DFT results

r2SCAN predicts that LiSbO$_{3}$ [Fddd, No. 70] has a heat of formation of -1.8 eV/atom.

r2SCAN+U gives ZnFe$_{2}$TcO$_{6}$ [R3, No. 146] a crystallographic density D$_{x}$ of 5.87 g/cm3 and a formation energy ΔE$_{cp}$ relative to the most competing phases of 32 meV/atom.

r2SCAN gives AgScS$_{2}$ [C2, No. 5] (remark: without LO-TO splitting) a highest-frequency Γ mode without LO–TO splitting of 320 1/cm.

PBE predicts that MgSc$_{3}$B$_{2}$O$_{4}$ [R3m, No. 160] has a heat of formation of -2.4 eV/atom.

a learned potential, quasi-harmonic to first order, on a structure that the potential relaxed and DFT didn't predicts that NaLa$_{3}$O$_{4}$ [Pm-3m, No. 221] has an orientationally averaged coefficient of linear thermal expansion α at room temperature from a machine-learned interatomic potential of 9.1 ppm/K, a mean α$_{L}$ (ML potential, 300–1000 K) of 10.1 ppm/K, a thermodynamic Grüneisen parameter at room temperature computed with a machine-learned interatomic potential of 1.54, a constant-volume temperature derivative of pressure at room temperature from a machine-learned force field of 3.52 MPa/K, a lattice thermal expansion coefficient (1/a)(da/dT) at room temperature with an ML potential of 9.1 ppm/K and an α$_{b}$ (300 K, MLIP) of 9.1 ppm/K.

SevenNet-0 (machine-learned potential) gives L21-TiNi$_{2}$Al a V/N of 13 Å³ per atom.

r2SCAN predicts that TaCo$_{3}$ [R-3m, No. 166] has a site magnetic moment (max.) of 0.99 Bohr magnetons, a magnetisation μ$_{0M}$ of 0.46 T and a magnitude of the spin polarization at the Fermi level of 91 %.

When ScB2 (P6/mmm) is measured, the Debye temperature is 550 K (calorimetric, low temperature, acoustic modes only convention, low-temperature heat capacity). PET-OMAD-S (machine-learned potential) gives AlB2-type ScB$_{2}$ a c$_{44}$ of 169.7 GPa, a largest normal-mode wavenumber at the simulation cell's Brillouin-zone center of 766.5 1/cm, an isotropic Poisson ratio (VRH) of 0.120, a longitudinal sound velocity v$_{l}$ (polycrystalline) of 10.58 km s⁻¹, a transverse wave speed c$_{T}$ in a polycrystalline solid of 6.951 km s⁻¹ and a Θ$_{D}$ (elastic) of 1058 K.

HSE06 with spin-orbit coupling predicts that CuHgTaTe$_{4}$ [I-4, No. 82] has a SOC-induced band gap narrowing (HSE06) of 0.13 eV.

Measurements on unstrained SiC (cubic, F-43m) find a smallest direct gap of 6.0 eV (300 K). GW (G0W0 from PBEsol) predicts that 3C-SiC [F-43m, No. 216] (+2.4% [110] uniaxial strain) has a calculated direct band gap of 5.384 eV.

r2SCAN+U predicts that pyrochlore Hg$_{2}$Ni$_{2}$OF$_{6}$ has a crystallographic density D$_{x}$ of 7.74 g/cm3 and a formation energy ΔE$_{cp}$ relative to the most competing phases of -42 meV/atom.

r2SCAN predicts that YTiO$_{3}$Cl [C2/m, No. 12] has a V/N of 15 Å³ per atom.

r2SCAN+rVV10, averaged at 300 K gives KGeAs [P6$_{3}$mc, No. 186] a direction-averaged hole mass of 0.37 mₑ.

derived from strained cells' stresses (r2SCAN+rVV10) gives SnGeTe2 [R3m] (temperature: 600, bands: hse06, carriers: holes, doping: 19) a v$_{L}$ of 3.3 km s⁻¹.

r2SCAN predicts that Nb$_{2}$WC$_{3}$ [P6$_{3}$/mcm, No. 193] has a crystallographic density D$_{x}$ of 9.87 g/cm3, a formation energy ΔE$_{cp}$ relative to the most competing phases of 383 meV/atom, a cohesive energy of the solid of 7.38 eV/atom and a DOS at E$_{F}$ of 0.54 per eV per atom.

r2SCAN gives KRh$_{2}$B$_{2}$ [Fddd, No. 70] a V/N of 15 Å³ per atom.

When unstrained SrTiO3 (Pm-3m) is measured, the electronic permittivity is 5.8 (powder, infrared reflectivity fit). PBE gives cubic SrTiO3 [Pm-3m] (+1% uniaxial strain along [001]) a min. optical phonon freq. at Γ (imag. as negative) of -178.4 1/cm and a relative permittivity ε$_{r}$ (electronic contribution, averaged over directions) of 6.347.

r2SCAN gives Pt$_{3}$ZnGa$_{2}$ [P6/mmm, No. 191] a crystallographic density D$_{x}$ of 12.52 g/cm3, a formation energy ΔE$_{cp}$ relative to the most competing phases of 95 meV/atom, a cohesive energy of the solid of 4.62 eV/atom and a DOS at E$_{F}$ of 0.30 per eV per atom.

r2SCAN+rVV10 predicts that CsMnPO4 [Pna21] has a site magnetic moment (max.) of 3.97 Bohr magnetons, a magnetisation μ$_{0M}$ of 0.00 T and an energy change from FM to the most stable non-FM ordering of -6 meV per magnetic atom.

PET-MAD-S 1.6 (machine-learned potential) predicts that Mg$_{3}$P$_{2}$ [P-3m1, No. 164] has a min. optical phonon freq. at Γ (imag. as negative) of 162.4 1/cm.

r2SCAN predicts that NiV$_{2}$Se$_{4}$ [C2/m, No. 12] has a net magnetic moment μ of 0.0 μB/atom.

r2SCAN gives BaSr3P2Br2 [Cm] a V/N of 33 Å³ per atom.

r2SCAN predicts that LiMgSCl [P4/nmm, No. 129] has a crystallographic density D$_{x}$ of 2.37 g/cm3 and a formation energy ΔE$_{cp}$ relative to the most competing phases of 18 meV/atom.

In the lab, KBr (Fm-3m) shows a volume of 35.94 Å³/atom (diffraction). PBEsol gives NaCl-type KBr a V/N of 35 Å³ per atom.